Simulation summary

Compound, Space group, Theory, Remark, ΔE_f [eV/atom], lab value
CsSrHgSb, F-43m, r2SCAN+rVV10, -, -0.66, -
KPH2, "P2_1/m, monoclinic", r2SCAN+rVV10, -, -0.35, -
CeCoPt4Si, "P4/mmm, tetragonal", r2SCAN meta-GGA, -, -0.70, -
FeRhO4, Cmmm, r2SCAN+U, -, -1.17, -
KCd4As3, "R-3m, rhombohedral", r2SCAN meta-GGA, -, -0.35, -
Tl2TeBr6, "P4/mnc, tetragonal", GGA-PBE, -, -0.62, -
ordered Rb0.5Li0.5BeF3, "P1, triclinic", r2SCAN+rVV10, -, -3.38, -
yttrium oxyfluoride, "P2_1/c, monoclinic", r2SCAN+D4, -, -4.24, "YOF (R-3m): formation enthalpy = -1235 kJ/mol (powder, 298 K, oxide melt drop solution calorimetry)"
MgFeCr4O8, "F-43m, cubic", r2SCAN+U, -, -2.39, -
TiAlN2, P4/nmm, GGA-PBE, doubtful: it includes the strain energy of another functional's geometry, -1.66, -
TiWRuC, "P6_3mc, hexagonal", DFT-LDA, -, -0.37, -
PbTiS3, "P4mm, tetragonal", LAK, -, -1.14, -